| Element | Electron affinity (eV) |
|---|---|
| strontium (Sr) | 0.052 |
| cesium (Cs) | 0.47 |
| rhenium (Re) | 0.060 |
| xenon (Xe) | unbound |